{"compound": "U3ZrP2N4", "space_group": "P-3m1", "method": "r2SCAN", "−ΔE_rxn with H2O(s) [eV per molecule]": 1.52}
{"compound": "PdIF", "space_group": "Pca21", "method": "rev-vdW-DF2", "density ρ [g/cm³]": 6.62}
{"compound": "CaCu2Si2", "space_group": "I4/mmm", "method": "phonons alone in PBEsol, at 300 K", "300 K mean free path of conduction electrons [nm]": 14.8}
{"compound": "fcc La", "space_group": "Fm-3m", "method": "r2SCAN", "cell volume per atom [Å³/atom]": 36.7, "measured": "volume 37.03 Å³/atom (diffraction)"}
{"compound": "Hg3S2Cl2", "space_group": "F222", "method": "r2SCAN", "calculated bandgap [eV]": 2.65, "measured": "Hg3S2Cl2 (I213): optical gap 3.2 eV"}
{"compound": "BiPtSe", "space_group": "P213", "method": "r2SCAN", "magnetization M [μB per atom]": 0.00}
{"compound": "SnPt2S6", "space_group": "P-31m", "system": "ultrathin sheet, layer number N = 1", "method": "r2SCAN+rVV10", "cleavage energy [J/m^2]": 0.26}
{"compound": "TaWMo", "space_group": "Fmm2", "method": "revPBE", "average DOS within approximately ±0.2 eV of the Fermi level [states/eV per atom]": 0.475, "Fermi velocity averaged over the Fermi surface [10⁵ m/s]": 7.721}
{"compound": "hexagonal rhenium diboride", "system": "+1% [0001] uniaxial strain, lateral dimensions fixed", "method": "WC", "average DOS within approximately ±0.2 eV of the Fermi level [states/eV per atom]": 0.219}
{"compound": "InAl2PAs2", "space_group": "P3m1", "method": "GLLB-SC", "calculated bandgap [eV]": 1.83}
{"compound": "CsCu2F7", "space_group": "P4/mmm", "system": "transition: Néel", "method": "PBE linear response, Monte Carlo", "Néel temperature from linear-response theory [K]": 535}
{"compound": "ZrSnS4", "space_group": "I-4", "method": "PET-OMAD-S (machine-learned potential)", "elastic stiffness constant C44 [GPa]": 9.73, "ν (Hill average)": 0.265, "speed of sound (longitudinal, polycrystalline) [km/s]": 2.422, "polycrystalline shear wave velocity [km/s]": 1.369, "Debye temperature derived from elastic moduli [K]": 148.8}
{"compound": "NaNpO2(BO3)", "space_group": "P63/mmc", "method": "r2SCAN", "calculated bandgap [eV]": 1.04}
{"compound": "CaGdFeH6", "space_group": "F-43m", "method": "r2SCAN", "cell volume per atom [Å³/atom]": 9.4}
{"compound": "Hf2NbP2N", "space_group": "R3m", "method": "r2SCAN", "magnetization M [μB per atom]": 0.00}
{"compound": "CsScF4", "space_group": "I-4m2", "method": "SevenNet-l3i5 (machine-learned potential)", "min. optical phonon freq. at Γ (imag. as negative) [1/cm]": -43.62}
{"compound": "wurtzite boron phosphide", "system": "at 1.5 GPa", "method": "GFN1-xTB (tight binding)", "min. optical phonon freq. at Γ (imag. as negative) [1/cm]": 190.8}
{"compound": "lithium hexafluorohafnate", "space_group": "P-31m", "method": "r2SCAN", "E_form [eV atom⁻¹]": -3.71}
{"compound": "ZrNbBe4", "space_group": "F-43m", "method": "r2SCAN", "density ρ [g/cm³]": 4.90, "decomposition energy ΔEd (compound minus competing phases) [meV per atom]": 82, "cohesive energy per atom [eV atom⁻¹]": 4.70, "electronic density of states at the Fermi level N(EF) [per eV per atom]": 0.33}
{"compound": "TlNd(CN)4", "space_group": "P4/nbm", "method": "r2SCAN", "density ρ [g/cm³]": 4.29, "decomposition energy ΔEd (compound minus competing phases) [meV per atom]": 528}
{"compound": "Na4BaBi2", "space_group": "R-3m", "method": "HSE06", "calculated bandgap [eV]": 0.63}
{"compound": "Li4HgP2", "space_group": "R3m", "method": "a learned potential, Reuss's bound at 300 K, on a structure that the potential relaxed and DFT didn't", "KR (300 K, MLIP) [GPa]": 47.3}
{"compound": "CsBeF3", "space_group": "Pm-3m", "method": "r2SCAN", "cell volume per atom [Å³/atom]": 12.8, "measured": "CsBeF3 (Pnma): volume 18.54 Å³/atom (diffraction)"}
{"compound": "AlBPSb", "space_group": "P3m1", "system": "+2.4% strain applied along the [0001] axis", "method": "r2SCAN", "cell volume per atom [Å³/atom]": 19.9}
{"compound": "YScAl2", "space_group": "Fm-3m", "method": "r2SCAN", "cell volume per atom [Å³/atom]": 21.2}
{"compound": "MoSSe", "system": "ultrathin sheet", "method": "PBEsol", "electron affinity (EA) [eV]": 3.99}
{"compound": "cubic lithium antimonide", "method": "PBEsol", "bulk modulus [GPa]": 34}
{"compound": "AgAsO2", "space_group": "C2", "method": "HSE06@PBE", "calculated smallest valence-to-conduction band gap at the same k-point [eV]": 3.854}
{"compound": "TiIrSi", "space_group": "Pnma", "method": "r2SCAN", "density ρ [g/cm³]": 10.27, "decomposition energy ΔEd (compound minus competing phases) [meV per atom]": -134, "cohesive energy per atom [eV atom⁻¹]": 6.56, "electronic density of states at the Fermi level N(EF) [per eV per atom]": 0.75}
{"compound": "nitratine (NaNO3)", "space_group": "R-3c", "system": "-3% biaxial strain in the (0001) plane, other dimensions held", "method": "PBE", "εs": 5.7, "measured": "unstrained NaNO3 (R-3c): static permittivity 6.85 (powder, 292 K, radio-frequency dielectric measurement)"}
{"compound": "Mn3Zn2", "space_group": "I4/mmm", "method": "r2SCAN", "density ρ [g/cm³]": 6.86, "decomposition energy ΔEd (compound minus competing phases) [meV per atom]": 6, "cohesive energy per atom [eV atom⁻¹]": 2.62, "electronic density of states at the Fermi level N(EF) [per eV per atom]": 0.58}
{"compound": "Ba2LaAs2", "space_group": "R-3m", "method": "r2SCAN+rVV10", "cell volume per atom [Å³/atom]": 41.9}